Simulation summary

We ran PET-OMAD-S (machine-learned potential) on antifluorite Li2S [Fm-3m] (at 10 GPa) and found that its arithmetic mean of the Voigt and Reuss shear moduli is 48.21 GPa, its Hill-averaged Young's modulus is 121.8 GPa, its C11 is 141.9 GPa, its C12 is 57.39 GPa, its C44 is 52.64 GPa and its ν (Hill average) is 0.263.
When a (10-11) slab of Ni3S2 (nickel subsulfide) [R32, No. 155] (nonmagnetic calculation) is calculated with GGA-PBE, the surface energy σ is 0.7 J/m^2.
When spinel MgTi2S4 [Fd-3m] is calculated with r²SCAN, the ρ_calc is 2.97 g cm⁻³, the energy above the lowest-energy combination of other phases is 65 meV/atom, the cohesive energy is 4.86 eV atom⁻¹ and the density of states at the Fermi level is 0.59 per eV per atom.
We ran HSE on K2Se3Zr [C2/m, No. 12] and found that its calculated minimum direct band gap is 2.34 eV.
When LaRh3Be2 [P6/mmm] is calculated with r²SCAN, the calculated E_gap is 0.0 eV.
When Br2Cl2O4Si3 [I4_1, No. 80] is calculated with r²SCAN, the heat of formation is -2.2 eV atom⁻¹.
When GdRh2Si [Pnma] is calculated with r²SCAN, the calculated E_gap is 0.0 eV.
When HfMoN [P3m1, No. 156] is calculated with r²SCAN, the DOS within ~0.2 eV of EF is 0.309 states/eV per atom, the mean Fermi velocity ⟨vF⟩ is 5.834 10⁵ m/s, the arithmetic mean of the Voigt and Reuss shear moduli is 127.0 GPa, the Hill-averaged Young's modulus is 323.2 GPa, the C11 is 434.0 GPa and the C12 is 111.2 GPa.
When AlCu [P6_3/mmc, No. 194] is calculated with EAM (force field) (remark: doubtful: it relaxed to a cell whose proportions differ from the given one's by over 8%), the bulk modulus is 98 GPa.
We ran DFT-LDA on rock-salt NaCl [Fm-3m] (remark: without LO-TO splitting) and found that its highest phonon wavenumber at q = 0 (without LO–TO splitting) is 195 1/cm. In experiments on NaCl (Fm-3m), the highest zone-centre phonon is 164 cm⁻¹ (film, far-infrared transmission).
When Ca2GePd4Sb [Pmn2_1, No. 31] is calculated with r²SCAN, the atomic volume is 20 Å³ per atom.
When KO3RbSi [P2_1, No. 4] is calculated with GGA-PBEsol, the heat of formation is -2.3 eV atom⁻¹.
When CaNbPt [F-43m, No. 216] is calculated with r²SCAN, the heat of formation is 0.0 eV atom⁻¹.
We ran r²SCAN on tetragonal spinel FeMn2O4 and found that its ρ_calc is 5.08 g cm⁻³, its cohesive energy is 5.15 eV atom⁻¹ and its density of states at the Fermi level is 0.455 per eV per atom.
We ran HSE on SbTeI [P3m1] and found that its calculated minimum direct band gap is 1.23 eV.
When ScInN2 [P3m1] is calculated with GGA-PBEsol, the lattice constant a is 3.530 Å, the cell parameter along the c axis is 5.448 Å, the ρ_calc is 5.305 g cm⁻³ and the average nearest-neighbor distance ⟨dNN⟩ is 2.107 Å.
We ran r2SCAN, from the Fermi surface on S2SeZr2 [C2/m, No. 12] and found that its mean plasma energy ħω_p is 3.59 eV.
We ran r2SCAN+rVV10 on the (110) surface of YbRh [Pm-3m] and found that its work function φ is 3.6 eV.
When CrK2O3 [C2/c, No. 15] is calculated with r2SCAN+U (remark: the magnetic order is undecided), the net magnetization is 0.3 μB/atom.
We ran r²SCAN on AsFeMn3Se3 [Cm, No. 8] and found that its atomic volume is 24 Å³ per atom.
When ordered Sc0.5Al0.5N [P3m1, No. 156] is calculated with GGA-PBEsol, the lowest zone-center optical phonon frequency (negative if imaginary) is 207.2 1/cm, the directionally averaged lattice thermal conductivity κL at room temperature is 68.30 W m⁻¹ K⁻¹, the κph(300 K) perpendicular to the c axis is 73.85 W m⁻¹ K⁻¹, the phonon thermal conductivity along the c-axis at room temperature is 57.19 W m⁻¹ K⁻¹ and the directionally averaged lattice thermal conductivity at room temperature without isotope scattering is 68.33 W m⁻¹ K⁻¹.
When EuN4Nb2Ti [P-3m1, No. 164] is calculated with HSE, the calculated E_gap is 0.0 eV.
When IrLiSc2 [Fm-3m, No. 225] is calculated with r²SCAN, the net magnetization is 0.0 μB/atom.
When CaPbF6 (calcium hexafluoroplumbate) [Fm-3m, No. 225] is calculated with vdW-DF-C09, the atomic volume is 20 Å³ per atom.
When F3NV3 [P-4m2, No. 115] is calculated with r2SCAN+U, the ρ_calc is 4.61 g cm⁻³.
We ran SCAN on T2-Al2C2Mg [P-3m1, No. 164] (ε_biax = +1.6% in the (11-20) plane, all other strains zero) (remark: doubtful) and found that its hole effective mass (harmonic mean over directions) is 0.609 m_0.
When a (111)-oriented B2 TlY surface is calculated with GGA-PBE, the surface energy σ is 0.9 J/m^2.
We ran r2SCAN+rVV10 on As2MgMn2 [P-3m1, No. 164] and found that its ρ_calc is 4.90 g cm⁻³, its energy above the lowest-energy combination of other phases is -10 meV/atom and its cohesive energy is 3.52 eV atom⁻¹.
When Ag5Mg [P-3m1, No. 164] is calculated with GGA-PBE, the atomic volume is 18 Å³ per atom.
We ran DFT-LDA on vacancy-ordered double perovskite cesium hexachlorostannate [Fm-3m, No. 225] (under biaxial strain of -0.5% in the (001) plane) (remark: doubtful) and found that its hole effective mass (harmonic mean over directions) is 1.718 m_0.
We ran r2SCAN+rVV10 on GaCrS2 [Cm] and found that its ρ_calc is 3.95 g cm⁻³ and its cohesive energy is 3.94 eV atom⁻¹.
We ran GGA-PBE on rock-salt mercury telluride and found that its net magnetization is 0.0 μB/atom.